formula, symmetry, theory, result, experimental value
U2N2S, "P-3m1, #164", DFT-r2SCAN, maximum spin moment within an atomic sphere 1.51 μB, "ordered moment 1.4 μB (for U, 4 K, neutron diffraction)"
K3Pb2Cl8, P-1, r²SCAN+rVV10, maximum spin moment within an atomic sphere 0.18 μB, -
Sr2FeTaO6, "Fm-3m, #225", r²SCAN+U, maximum spin moment within an atomic sphere 4.02 μB, -
PaAsTe, I4/mmm, r²SCAN+rVV10, maximum spin moment within an atomic sphere 0.45 μB, -
BaPdCm2O5, "P4/mbm, #127", DFT-r2SCAN, maximum spin moment within an atomic sphere 6.31 μB; stabilization energy of the best altermagnetic state over the best competing magnetic state -0.3 meV per magnetic atom, -
LaY2Co, "Cmcm, #63", DFT-r2SCAN, maximum spin moment within an atomic sphere 0.24 μB, -
LaFe4Ga8, "I4/mmm, #139", DFT-r2SCAN, maximum spin moment within an atomic sphere 2.41 μB; stabilization energy of the best altermagnetic state over the best competing magnetic state -19 meV per magnetic atom, -
BaCoP, "Cmce, #64", DFT-r2SCAN, maximum spin moment within an atomic sphere 0.90 μB; stabilization energy of the best altermagnetic state over the best competing magnetic state -32 meV per magnetic atom, -
MnTiWO6, "P-31c, #163", r²SCAN+U, maximum spin moment within an atomic sphere 4.28 μB; mean spin splitting ⟨ΔEs⟩ of the filled bands (topmost 1 eV) 0.006 eV; mean spin-splitting energy over the first 1 eV of the unoccupied bands 0.006 eV; stabilization energy of the best altermagnetic state over the best competing magnetic state 1.5 meV per magnetic atom, -
MnGeI4, "C2/m, #12", r²SCAN+U+rVV10, maximum spin moment within an atomic sphere 4.63 μB, -
Rb2Pu2HfS6, "C2/m, #12", r²SCAN+rVV10, maximum spin moment within an atomic sphere 4.70 μB, -
FeGa2Cl8, "C2/c, #15", r²SCAN+U+rVV10, maximum spin moment within an atomic sphere 3.63 μB, -